DFT results

## Ba4Pd in Pm-3m, cubic, on the lattice of Ba4Ni
r²SCAN results
mean distance to the nearest neighbour: 3.428 Å
mean distance from the Pd site to its 6 nearest neighbours: 3.166 Å

## N-ended ε-TaN-type TaN(11−21) with a TiN(001) overlayer
r²SCAN+rVV10 results
work of separation: 2.13 J/m²
work of adhesion (at most twice the metal's surface energy): 2.13 J/m²
contact angle: 78.7 degrees
spacing: 1.78 Å

## KMn2InCl8 in C2/m, monoclinic
HSE results
computed band gap: 3.80 eV

## Tl2TaSCl5 in I4mm, tetragonal
r²SCAN+rVV10 results
energy above hull: 0.0 meV/atom
cohesive energy: 3.94 eV/atom
density: 5.63 g/cm³
formation energy with spin-orbit coupling: -1.374 eV/atom

## a-Ge22Sb31Se47
r²SCAN+rVV10 results
remark: a learned potential made the glass; its conductivities tend to be high
Cahill-Pohl minimum thermal conductivity at 300 K: 0.30 W/(m K)
Cahill-Pohl minimum thermal conductivity at high temperature: 0.31 W/(m K)
longitudinal speed of sound: 2.50 km/s
transverse speed of sound: 1.37 km/s

## BiSb3Se6 in P2_1/m, monoclinic, substitutional tin impurity at the bismuth site (Sn_Bi), in the growth that favours it most
r²SCAN+rVV10 with HSE06 band edges results
formation energy with Fermi level at valence band top (charge +1): 0.76 eV
formation energy with Fermi level at valence band top (charge 0): 0.44 eV
formation energy with Fermi level at valence band top (charge -1): 0.45 eV

## D022 TiAl3 in I4/mmm
r²SCAN-L results
density of states within about 0.2 eV of the Fermi level: 0.432 states/eV per atom
mean Fermi velocity: 4.684 10⁵ m/s

## Ruddlesden-Popper Ba2ZrO4
r²SCAN results
quadrupole coupling size (Zr): 6.27 MHz
highest NQR line (Zr): 1.88 MHz

## Na6CaLaTe2 in P4/nmm, tetragonal, (110) surface plane
r²SCAN results
surface energy: 0.30 J/m²

## Er3CrS6 in Pnnm, orthorhombic, at 300 K
r²SCAN results
lattice thermal conductivity within one 100 nm grain (a): 1.0 W/(m K)
lattice thermal conductivity within one 100 nm grain (b): 1.1 W/(m K)
lattice thermal conductivity within one 100 nm grain (c): 3.7 W/(m K)

## Pd3ZnO6 in Cmmm, orthorhombic
GGA-PBEsol results
shear modulus (Hill average): 57.61 GPa
Young's modulus (Hill average): 157.8 GPa
Poisson's ratio (Hill average): 0.369
longitudinal speed of sound in a polycrystal: 6.146 km/s
transverse speed of sound in a polycrystal: 2.799 km/s

## MnRh4Zn5 in C2/m
r²SCAN results
field gradient Vzz (Mn): 2.43 ×10²¹ V/m²
field gradient's asymmetry (Mn): 0.27
quadrupole coupling size (Mn): 19.4 MHz
highest NQR line (Mn): 5.73 MHz

## Mg2TiO4 (magnesium orthotitanate) in C2/m, monoclinic, on the lattice of Mg2HfO4
r²SCAN+D3(BJ) results
remark: without LO-TO splitting
highest zone-center phonon: 663 cm⁻¹
experiment: unstrained Mg2TiO4 (alloy, Fd-3m): highest zone-centre phonon 728 cm⁻¹ (Raman spectroscopy)

## ordered Hg0.5Zn0.5S in I-42d, tetragonal, at 300 K
r²SCAN results
lattice thermal conductivity: 1.2 W/(m K)
isotopically pure lattice thermal conductivity: 1.3 W/(m K)
lattice thermal conductivity in 100 nm grains: 0.90 W/(m K)
lattice thermal diffusivity: 0.73 mm²/s
isochoric heat capacity: 1.70 MJ/(m³ K)
heat capacity weighted anharmonic linewidth percent of frequency: 3.1

## Sc4Ru2PdGa in R-3m, rhombohedral
r²SCAN results
resistivity times mean free path along worst axis: 21.0 ×10⁻¹⁶ Ω m²

## Sc3RuRh2Ga3 in P-62m
r²SCAN results
interband ε2 (3 eV): 18
interband ε2 (5 eV): 9.9

## a-Si0.57Al0.23Mg0.2O1.685
r²SCAN results
remark: a learned potential made the glass
formation energy: -2.955 eV/atom

## vertical PtS2/MoxW1−xTe2 (x = 0.5) heterostructure of monolayers
r²SCAN+rVV10 with HSE06 band edges results
remark: this method failed a lab check: barrier for holes
hole barrier from the lower sheet into the upper: 1.869 eV

## Rh3Se8/β-Ga2O3(001) interface
r²SCAN with HSE06 band edges results
remark: this method failed its lab check
electron barrier: 1.19 eV
hole barrier: 3.00 eV

## SrCoZn2Ga in P4/mmm, (110) surface, ending in half a plane of Zn over SrCoGa
r²SCAN results
work function: 3.58 eV

## Ba2Cu2P2Te2O13 in C2/c, monoclinic
HSE results
computed band gap: 3.81 eV

## wurtzite aluminum phosphide in P6_3mc, hexagonal, n-type conduction
HSE06+SOC results
Seebeck coefficient at 300 K (doping 1e+18 per cm³): -506 μV/K
Seebeck coefficient at 300 K (doping 1e+19 per cm³): -310 μV/K
Seebeck coefficient at 300 K (doping 1e+20 per cm³): -140 μV/K
Seebeck coefficient at 300 K (doping 1e+21 per cm³): -60 μV/K

## InAlS3 in Cmc2_1, orthorhombic, at 600 K
r²SCAN+rVV10 results
median free path (heat carriers): 41 nm
median speed (heat carriers): 2.6 km/s
median lifetime (heat carriers): 14 ps

## NaLaMgWO6 in C2/m, monoclinic
r²SCAN results
density: 6.46 g/cm³
energy above competing phases: -22 meV/atom
cohesive energy: 6.08 eV/atom